{"formula": "In2Ga4AlP7", "sg": "R3m", "case": "at 3 GPa", "xc": "HSE06 hybrid DFT", "calculated bandgap [eV]": 2.0}
{"formula": "Ca2Ni4AgSb3", "sg": "P-4m2", "xc": "vdW-DF3-opt1", "calculated bandgap [eV]": 0.0}
{"formula": "MgMn2V2O8", "sg": "Amm2", "xc": "HSE06 hybrid DFT", "calculated bandgap [eV]": 3.4}
{"formula": "K2PdNiH6", "sg": "P-3m1", "xc": "TPSS", "calculated bandgap [eV]": 0.0}
{"formula": "GaSc2Al3N6", "sg": "P3m1", "xc": "revPBE0", "calculated bandgap [eV]": 2.4}
{"formula": "Ge0.889Sn0.111", "sg": "Fd-3m", "case": "chemically disordered alloy", "xc": "HSE06 hybrid DFT", "calculated bandgap [eV]": 0.4}
{"formula": "orthorhombic lithium thiogallate", "case": "start: r²SCAN", "expt.": "band gap 4.15 eV (orthorhombic Pna21, single crystal, optical absorption)", "xc": "GW (G0W0 from r2SCAN)", "calculated bandgap [eV]": 4.9}
{"formula": "L21 Cu2ZnAl", "xc": "HSEsol", "calculated bandgap [eV]": 0.0}